DFT results

At the DFT-r2SCAN level, InRh2Sc6 in Immm shows a number of electrons in occupied 5p states per In atom of 2.9 and an occupied In 5p band centre relative to EF of -2.01 eV.
At the DFT-r2SCAN level, Hf3C2S in P63/mmc shows a mean interband ε″ (800–2500 nm) of 32.
According to DFT-r2SCAN, RuULiO6 in P-31c has a total magnetic moment per atom of 0.00 μB/atom.
At the r²SCAN+U level, CrFeSr2O6 in P1 shows a modulus of rigidity of 70.2 GPa, an E of 181 GPa, a Poisson's ratio of 0.29, a crystallographic density Dx of 5.46 g/cm³, a B of 136 GPa and a universal anisotropy of 1.1.
According to r²SCAN with HSE06 band edges, S vacancy in Mg6Se5S in C2/m (remark: further charges may be stable) has a no-phonon line energy for hole trapping by the defect in charge state +1 of 2.10 eV, a structural relaxation energy after a defect of charge +1 captures a hole of 0.81 eV, a mean phonon energy ħω for hole capture at q = +1 of 30 meV, a lower bound on the Huang–Rhys factor S for hole capture in charge state +1 of 27.4, a classical hole capture barrier from the configuration coordinate diagram (initial charge +1) of 0.52 eV and a vertical emission energy for radiative hole capture by the +1 state of 1.29 eV.
According to DFT-r2SCAN, NpLiS2 in I41/amd has a number of electrons in occupied 6d states per Np atom of 2.0, a number of electrons in occupied 5f states per Np atom of 4.2, a VBM-referenced center of mass of the occupied Np 5f partial DOS of -0.81 eV, a number of electrons in occupied 3p states per S atom of 4.7 and a VBM-referenced center of mass of the occupied S 3p partial DOS of -3.55 eV.
At the r²SCAN+rVV10 level, SnIn4BiSe8 in R3m shows a mean interband ε″ (800–2500 nm) of 3.9.
According to PET-OMat-S (machine-learned potential), Al3PdIr2 in P4/mmm has a wavenumber of the lowest-lying optical phonon at the Brillouin zone centre (negative if imaginary) of 76.97 1/cm.
At the DFT-r2SCAN level, a random solid solution of ScxCa1−xGe (x = 0.233) in Cmcm shows a heat of mixing of 56.3 meV/atom, a regular-solution interaction parameter of 0.630 eV per shared site, a crystallographic density Dx of 4.09 g/cm³ and an excess volume over the linear Vegard interpolation between end members of -0.5 %.
According to DFT-HSE06, Er2Te4SO14 in P-1 (remark: 4f levels left out) has a calculated smallest direct band-gap energy Eg,dir of 4.93 eV, a calculated fundamental gap including spin–orbit effects of 4.84 eV and a calculated Eg^dir (with SOC) of 4.89 eV.
At the r²SCAN+rVV10 level, ordered Mg0.2Zn0.8Te in P3m1 shows an average vibrational frequency of the magnesium atoms of 247 1/cm, an average vibrational frequency of the zinc atoms of 138 1/cm and an average vibrational frequency of the tellurium atoms of 110 1/cm.
According to DFT-r2SCAN, SnAl4Zn3Sr2 in P-4m2 has a mean interband ε″ (800–2500 nm) of 25.
According to BEEF-vdW, GaNi2Ti in P4/mmm (same cell size and shape as TiNi2Al) has a wavenumber of the lowest-lying optical phonon at the Brillouin zone centre (negative if imaginary) of 138.6 1/cm.
According to DFT-r2SCAN, Ru3YSi7 in R-3c has an avg. Bader charge (Y) of 1.74 e, an avg. Bader charge (Ru) of -1.13 e and an avg. Bader charge (Si) of 0.23 e.
At the DFT-PBEsol level, a neutral Cu-on-Co antisite in CoCuAl6 in Pmmm (32-atom cell, from the pure elements) shows a defect formation enthalpy ΔHf of 0.68 eV.
According to DFT-PBEsol, NiPtFe in I4mm (biaxially strained by +1.6% in the (110) plane) has a wavenumber of the lowest-lying optical phonon at the Brillouin zone centre (negative if imaginary) of 118.6 1/cm.
According to r²SCAN shifted to the HSE06 gap, PbY2NpO8 in Cmmm has a long-wavelength refractive index of 2.08, a high-frequency relative permittivity of 4.31, a n(589 nm) of 2.14, an optical anisotropy Δn in the long-wavelength limit of 0.177, a Δn at 589 nm of 0.195 and an Abbe number of 24.
At the DFT-r2SCAN level, tetragonal Mo2N shows a volume per atom of 11.9 Å3/atom. In experiments on it, the volume is 11.76 Å³/atom (diffraction).
According to G₀W₀@r²SCAN, Ga2CN in P-4m2 has a hot-electron inelastic mean free path at 5 eV calculated with G0W0 of 4.4 nm, a quasihole lifetime at 2 eV from one-shot GW of 2.7 fs and a hole λ_inel (2 eV, G₀W₀) of 1.5 nm.
According to DFT-r2SCAN, ZnNbHf in Amm2 has a C11 of 167 GPa, a C12 of 117 GPa, a C13 of 113 GPa, a C22 of 187 GPa, a C23 of 74.7 GPa and a C33 of 212 GPa.
According to HSE06 + spin-orbit coupling, holes in BaAlH5 in Pna21 has a S (300 K, doping 1e+18 cm⁻³) of 513 uV/K, a S (300 K, doping 1e+19 cm⁻³) of 317 uV/K, a S (300 K, doping 1e+20 cm⁻³) of 139 uV/K and a S (300 K, doping 1e+21 cm⁻³) of 37 uV/K.
At the DFT-r2SCAN level, Cr3GaMn2Se8 in R-3m (T/K = 600) shows a cutoff frequency for 50% of the phonon heat transport in 100 nm grains of 51 1/cm and a cutoff frequency for 90% of the phonon heat transport in 100 nm grains of 129 1/cm.
At the DFT-r2SCAN level, glassy Co0.56B0.31W0.13 (remark: a learned potential made the glass) shows a mass density ρm of 10.3 g/cm³.
At the r²SCAN+rVV10 level, the (110) face of Al4NiIr2Ru in P4mm (4.2 Å thick film) shows a D(E) averaged from about 0.2 eV below to about 0.2 eV above EF of 0.708 states/eV per atom.